Calculated properties

PBEsol+DMFT predicts that hexagonal FeGe (space group P6/mmm) has a linear specific heat coefficient γ of 49.10 mJ/(mol K²). As measured, FeGe (P213) has a Sommerfeld coefficient of 10.6 mJ/(mol K²) (at low temperatures, from the heat capacity, on single crystals). PBEsol+DMFT predicts that V3Mn4Si (vanadium manganese silicide) (space group #166) has a linear specific heat coefficient γ of 28.272 mJ/(mol K²). PBEsol+DMFT gives the Ti-Pt-In compound TiPtIn (space group #189) a linear specific heat coefficient γ of 8.265 mJ/(mol K²). PBEsol+DMFT predicts that FeNi3Si2 (iron nickel silicide) (space group #187) has a linear specific heat coefficient γ of 16.158 mJ/(mol K²). PBEsol+DMFT gives RhCo2Ir2Al5 (space group P4/mmm) (on the lattice of RhCo2Ni2Al5) a linear specific heat coefficient γ of 11.43 mJ/(mol K²). PBEsol+DMFT predicts that the Fe-Ir compound FeIr5 (space group #8) has a linear specific heat coefficient γ of 41.784 mJ/(mol K²). PBEsol+DMFT gives the Zr-Ir-Co-Al compound ZrIrCoAl (space group #216) a linear specific heat coefficient γ of 21.956 mJ/(mol K²). PBEsol+DMFT gives the (11-20) facet of VTi3C3N (space group #160) (4.5 Å thin film) a linear specific heat coefficient γ of 9.488 mJ/(mol K²). PBEsol+DMFT predicts that Pt2Fe3Si2 (platinum iron silicide) (space group #12) has a linear specific heat coefficient γ of 135.66 mJ/(mol K²). PBEsol+DMFT gives Mg2Ti3GaO8 (magnesium titanium gallium oxide) (space group #166) a linear specific heat coefficient γ of 45.81 mJ/(mol K²). PBEsol+DMFT gives the Mg-Rh-In compound MgRh2In (space group #225) a linear specific heat coefficient γ of 3.548 mJ/(mol K²). PBEsol+DMFT gives CoFe2Se4 (space group C2/m) a linear specific heat coefficient γ of 34.356 mJ/(mol K²).